Simulation summary

DFT (r2SCAN) predicts that orthorhombic intermetallic BaAg2Al (Cmcm) has an a-axis length of 4.391 Å, a unit-cell parameter b of 12.54 Å, a c of 7.591 Å, a density ρ of 6.040 g/cc, a nearest-neighbor distance averaged over all atoms of 2.844 Å and a mean nearest-neighbour (NN) distance of barium for a coordination number of 19 of 3.874 Å.

DFT (r2SCAN) predicts that hexagonal intermetallic Y2Ag (P-62m) (under an applied pressure of 4 GPa) has an a-axis length of 7.433 Å, a c of 4.870 Å, a density ρ of 6.108 g/cc, a nearest-neighbor distance averaged over all atoms of 2.893 Å, a distance from yttrium to the closest atom in its first coordination shell of 2.781 Å and a d_max from Y to its first coordination shell of 3.900 Å.

DFT (r2SCAN) predicts that trigonal Ge1 Si2 Sn3 (P3m1) has an a-axis length of 4.272 Å and a c of 21.03 Å.

DFT (r2SCAN) predicts that rhombohedral C7 Si2 Ti2 W3 (R3m) (under an applied pressure of 6 GPa) has an a-axis length of 3.167 Å, a c of 57.59 Å, a density ρ of 7.842 g/cc, a nearest-neighbor distance averaged over all atoms of 1.950 Å, a distance from tungsten to the closest atom in its first coordination shell of 1.972 Å and a d_max from W to its first coordination shell of 2.075 Å.

DFT (LDA) predicts that tetragonal Ge2 Mn1 Na2 Se6 (I4/mcm) has an a-axis length of 7.543 Å and a c of 18.368 Å. When it is measured, a = 7.772, c = 19.077 Å (153 K, diffraction).

DFT (PBEsol) predicts that Al substituting for Pt in Fe4Co2PtNi (P4/mmm) (1 in 4) has an a-axis length of 5.099 Å, a c of 3.505 Å, a ⟨d⟩ from the doped site to its 12 NNs of 2.530 Å and a relative variation of the volume per atom of -1.036 %.

hybrid DFT (HSE06) predicts that Cd substituting for Ag in Ag3VS3Se (R3m) (1 in 12) has an a-axis length of 8.782 Å, a c of 10.31 Å, a ⟨d⟩ from the doped site to its 4 NNs of 2.560 Å and a relative variation of the volume per atom of 1.103 %.

BEEF-vdW predicts that goslarite (ZnSO4·7H2O) has an a-axis length of 6.868 Å, a unit-cell parameter b of 12.048 Å and a c of 12.398 Å.

hybrid DFT (HSE06) predicts that orthorhombic Pd3ZnO6 (palladium zinc oxide) (Cmmm) (uniaxially strained by -1.5% along [010]) has an a-axis length of 7.128 Å, a unit-cell parameter b of 9.737 Å, a c of 3.104 Å, a density ρ of 7.410 g/cc, a nearest-neighbor distance averaged over all atoms of 1.983 Å and a distance from oxygen to the closest atom in its first coordination shell of 1.939 Å.

DFT (r2SCAN) predicts that a substitutional Li impurity at the Al site (6-fold site) in trigonal intermetallic Cu2Al3 (P-3m1) (1 of 18 replaced) has an a-axis length of 4.119 Å, a c of 4.928 Å, a ⟨d⟩ from the doped site to its 6 NNs of 2.509 Å and a relative variation of the volume per atom of -0.371 %.

DFT (r2SCAN) gives a substitutional Fe impurity at the Pd site (site 3 of 4) in tetragonal intermetallic HfPd9Zn2 (P4/mmm) (1 of 18 replaced) an a-axis length of 3.972 Å, a c of 11.34 Å, a ⟨d⟩ from the doped site to its 12 NNs of 2.703 Å and a relative variation of the volume per atom of -0.590 %.

hybrid DFT (HSE06) predicts that MgZn2F6 (P-31m) has an a-axis length of 5.129 Å, a c of 4.458 Å, a density ρ of 4.399 g/cc, a nearest-neighbor distance averaged over all atoms of 2.032 Å and a shortest interatomic contact of 2.030 Å.